According to GFN1-xTB (tight binding), Al6NAs5 in R3 has a volume per atom of 19.4 Å^3/atom.
According to PBEsol, Cs2RbPF6 in Fm-3m (on the lattice of Cs2RbAsF6) (remark: without LO-TO splitting) has a highest-frequency Γ mode without LO–TO splitting of 453 cm⁻¹.
According to r2SCAN+rVV10, La6OsCl10 in P-1 has a C44 of 19.4 GPa, a C55 of 16.4 GPa, a C66 of 10.7 GPa, a C14 of 2.9 GPa, a C15 of -1.0 GPa and a C16 of -5.2 GPa.
According to r²SCAN, CuFe2S4 in R3m has a calculated electronic band gap of 0.10 eV.
At the r²SCAN level, Sr2VO4Cl in Pbcm shows a C11 of 106 GPa, a C12 of 33.0 GPa, a C13 of 13.1 GPa, a C22 of 125 GPa, a C23 of 36.3 GPa and a C33 of 109 GPa.
According to r²SCAN, Na2ThTeO6 in R-3 has an E_form of -2.31 eV per atom.
At the PET-OMAD-S (machine-learned potential) level, Ba4Al in I4/m shows a B0 of 10 GPa.
According to r2SCAN with HSE06 band edges, a substitutional Si impurity at the B site (Si(B)) in Ga7BN8 in Cm (remark: Its formation energy is below zero at every Fermi level, so either the crystal takes up this defect in bulk, or a competing phase that would limit it isn't listed) has an ε(+1/0) − Ev of 3.37 eV and an Ec − ε(+1/0) of 0.03 eV.
At the r2SCAN+rVV10 level, a KrF2 (101)/Ta3N5 (023) junction shows a work of interfacial separation of 2.90 J/m2, a shortest nearest-neighbor distance across the interface of 1.87 Å and a dipole-induced potential shift at the interface of 1.80 eV.
At the r2SCAN+rVV10 with HSE06 band edges level, a Te-on-Ga antisite (Te(Ga)) in defect chalcopyrite zinc gallium telluride in I-4 (site 2c at 0 0.5 0.25, in the growth that favours it most) shows a formation energy ΔEf with the Fermi level at the center of the bandgap of 1.46 eV.
At the r²SCAN level, NaCaVO4 in Cmcm shows a main component Vzz of the EFG tensor at Na of -1.56 ×10²¹ V/m², a Na quadrupolar asymmetry parameter ηQ of 0.50, a magnitude of CQ(Na) of 3.92 MHz, a max. NQR freq. (Na) of 2.04 MHz, a main component Vzz of the EFG tensor at Ca of 1.63 ×10²¹ V/m² and a Ca quadrupolar asymmetry parameter ηQ of 0.15.
At the B3PW91 level, As substituting for Cu in Cu2ZnSnS4 in I-42m (1 in 10) shows a calculated widest band gap in the vicinity of the Fermi level of 1.268 eV and a calculated electronic gap between occupied and empty levels of 1.268 eV.
According to r2SCAN with HSE06 band edges, Mn on Be's site in Ag2BeSiS4 in I-4 (in the growth that favours it most) (remark: further charges may be stable) has a formation energy at the VBM for charge state -1 of 3.48 eV, a formation energy at the VBM for charge state -2 of 7.30 eV and a formation energy at the VBM for charge state -3 of 10.83 eV.
At the r²SCAN level, SnSi6C7 in I-4m2 shows a lowest zone-centre optic mode frequency (negative when imaginary) of 121.7 cm⁻¹, a mean phonon thermal conductivity κph at a temperature of 300 K of 171.4 W/mK, a κL (⊥ c, 300 K) of 222.6 W/mK and a directionally averaged lattice thermal conductivity at 300 K without isotope scattering of 207.9 W/mK.
At the r2SCAN+rVV10 level, CaCuMnTe3 in P21/m shows a calcium 3d density of states at the Fermi energy per eV per calcium atom of 0.13, a copper 3d density of states at the Fermi energy per eV per copper atom of 0.21, a manganese 3d density of states at the Fermi energy per eV per manganese atom of 0.23, a tellurium 5s density of states at the Fermi energy per eV per tellurium atom of 0.009 and a tellurium 5p density of states at the Fermi energy per eV per tellurium atom of 0.53.
At the r2SCAN+SOC level, TaCo2Al in Fm-3m (-0.75% biaxial strain in the (001) plane) shows a N(E) within ~0.2 eV of EF of 0.210 states/eV per atom, a largest local spin magnetic moment μ_spin of 1.155 μ_B and a largest orbital moment magnitude on any atom of 0.046 μ_B. Experiment gives unstrained TaCo2Al (Fm-3m) an ordered moment of 0.75 μB (for Co).
At the PBEsol level, cubic SrF2 in Fm-3m shows a B0 of 74 GPa. As measured, it has a bulk modulus of 69.1 GPa (isothermal, piston-cylinder compression).
At the r²SCAN level, TbAgPb in P63mc shows a ρλ figure of merit along the worst transport axis of 136 ×10⁻¹⁶ Ω m².
At the r²SCAN level, CaB2S4 in P21/c shows a main component Vzz of the EFG tensor at Ca of -1.26 ×10²¹ V/m², a Ca quadrupolar asymmetry parameter ηQ of 0.22, a magnitude of CQ(Ca) of 1.24 MHz and a max. NQR freq. (Ca) of 0.264 MHz.
According to HSE06, Tl2SrUF8 in Pmmm has a size of the largest magnetic moment inside any uranium atomic sphere of 1.69 μ_B.
At the r2SCAN with HSE06 band edges level, a substitutional Co impurity at the Mo site (Co(Mo)) in barium molybdate (BaMoO4) in P21/m shows a 0–0 transition energy for electron capture starting from charge state 0 of 3.04 eV, a reorganisation energy λ for electron capture by a centre of charge 0 of 0.79 eV, an avg. phonon energy (e⁻ capture at q = 0) of 64 meV, a classical nonradiative multiphonon (NMP) barrier for electron capture in charge state 0 of 1.61 eV, a peak emission energy Eem for electron capture at charge 0 (if radiative) of 2.25 eV and an emission FWHM at 300 K for electron capture in charge state 0 of 0.58 eV.
At the r²SCAN level, Sc5Sn in Cmmm shows a C11 of 97.6 GPa, a C12 of 48.8 GPa, a C13 of 49.7 GPa, a C22 of 101 GPa, a C23 of 46.8 GPa and a C33 of 93.2 GPa.
According to r²SCAN, Ba4In2N in I41/amd (remark: the magnetic order is undecided) has a largest local moment of 0.10 μ_B, a net magnetization of 0.04 T and a magnitude of the spin polarisation of the Fermi-level density of states of 66 %.
According to r²SCAN, SrZr(PO4)2 in P-1 has a shear modulus of elasticity of 47.2 GPa, a Young's modulus of elasticity of 116 GPa, a Poisson ratio (ν) of 0.23, a ρ of 3.91 g/cm3, a bulk modulus of elasticity of 65.0 GPa and a Ranganathan–Ostoja-Starzewski anisotropy index of 0.93.
At the r²SCAN level, ScRuAuZn in Pmmm shows a scandium 3d occupation number per atom of 2.0, a scandium 3d band centre (filled states only, Fermi level at zero) of -2.67 eV, a ruthenium 4d occupation number per atom of 7.7, a ruthenium 4d band centre (filled states only, Fermi level at zero) of -1.86 eV, a gold 5d occupation number per atom of 9.6 and a gold 5d band centre (filled states only, Fermi level at zero) of -5.45 eV.
At the r2SCAN with HSE06 band edges level, a substitutional vanadium impurity at the Tc site in scheelite-type potassium pertechnetate shows an unpaired electron number in the q = +1 state of 1, an unpaired electron number in the q = 0 state of 0.00, an unpaired electron number in the q = -1 state of 1 and an unpaired electron number in the q = -2 state of 0.00.
At the r2SCAN+rVV10 level, Sn2O3 in R-3 shows a pressure derivative of the highest mode frequency of 5.0 cm-1/GPa, a mode Grüneisen parameter γ(ω_max) of 0.18, a lowest mode gamma of vibrations at 50 cm-1 or higher of -0.2 and a K of 24 GPa.
At the r²SCAN level, HfRhPt6 in P4/mmm shows a volume per atom of 15.6 Å^3/atom.
According to r2SCAN+rVV10, BaAgBi3 in Pmn21 has an unscreened intraband plasma energy of 2.99 eV, a minimum unscreened ħω_p over polarizations of 2.71 eV, a lowest-energy plasmon of 10.71 eV, a negative of the ratio of the real to the imaginary part of the permittivity at 633 nm of 0.17, an absorptance averaged over the solar spectrum in the opaque limit of 43 % and a T_vis of a 10 nm film of 27 %.
According to r²SCAN, Ga2GeSe in I-42d (at 600 K) has a lattice contribution to the thermal conductivity of 4.5 W/mK, a lattice thermal conductivity without isotope scattering of 4.6 W/mK, a lattice contribution to the thermal conductivity with 100 nm grains of 3.0 W/mK, a thermal diffusivity due to phonons of 2.6 mm²/s, a heat capacity at constant volume (Cv) of 1.72 MJ/(m³ K) and a mode-heat-capacity-weighted average anharmonic linewidth as a percentage of frequency of 2.8.
According to HSE06, the (11-20) surface plane of hexagonal YGaO3 in P63cm (O-terminated, with Ga3O5 beneath, from the bulk band edges) has a surface ionization potential of 7.13 eV.
According to r2SCAN+rVV10, CsCuPdSe5 in P21/m has an E_form of -0.51 eV per atom.